DFT results

* tetragonal PbS2Y (#123): DFT-LDA density of electronic states g(E) within roughly 0.4 eV on either side of the Fermi level 0.426 states/eV per atom, mixing enthalpy with respect to Fm-3m YS and Fm-3m PbS 145.2 meV atom⁻¹
* AgPbTeI (P3m1): r2SCAN meta-GGA formation energy per atom -0.41 eV atom⁻¹
* TiMo2 (I4/mmm): r2SCAN meta-GGA bulk elastic modulus 203 GPa
* orthorhombic ordered Sr0.5Ca0.5Fe2As2 (#65): DFT-LDA formation energy per atom -0.66 eV atom⁻¹
* triclinic AsH7Si7 (#1): r2SCAN+rVV10 DOS effective mass of electrons m_de 1.89 m_0, electron effective mass in the lightest direction 0.16 m_0, maximum directional electron effective mass 7.77 m_0, vertical energy gap from the conduction band edge to the next band up 0.46 eV, hole density-of-states effective mass 0.86 m_0, effective hole mass m_h* along the direction of smallest mass 0.16 m_0
* Bi2HgTe3 (P-3m1): r2SCAN meta-GGA formation energy per atom -0.20 eV atom⁻¹
* Al2O4Zn spinel: PET-OMat-S (machine-learned potential) Tr(κ_L)/3 at 300 K 22.83 W/m·K, average κ_L at 300 K (isotopically pure) 23.48 W/m·K [experiment: thermal conductivity = 27.3 W/(m K) (ceramic, 97.0% dense, xenon flash)]
* tetragonal ordered Ga0.75Al0.25N (#115): DFT-LDA frequency of the lowest Γ-point optical mode (negative values denote imaginary frequencies) 152.6 1/cm
* cubic In3Mg (#221): phonons alone in r2SCAN, at 300 K electron mean free path λ at 300 K (r2SCAN) 11.7 nm
* Ba3Ge7S17 (P1): HSEsol V/N 23.8 Å^3/atom
* orthorhombic Ga2S5Si (#44): r2SCAN meta-GGA formation energy per atom -0.76 eV atom⁻¹
* beta-GaN: GGA-PBEsol G_H 105.2 GPa, VRH Young's modulus 265.8 GPa, elastic constant C11 269.8 GPa, elastic constant C12 146.8 GPa, elastic constant C44 150.6 GPa [experiment: C11 = 285 GPa (4.7 K, picosecond acoustics); GaN (F-43m): Young's modulus = 293 GPa (film, Berkovich nanoindentation), C12 = 149 GPa (film, 515 nm, 295 K, surface Brillouin scattering), C44 = 157.7 GPa (film, 515 nm, 295 K, surface Brillouin scattering); GaN (P63mc): shear modulus = 118 GPa]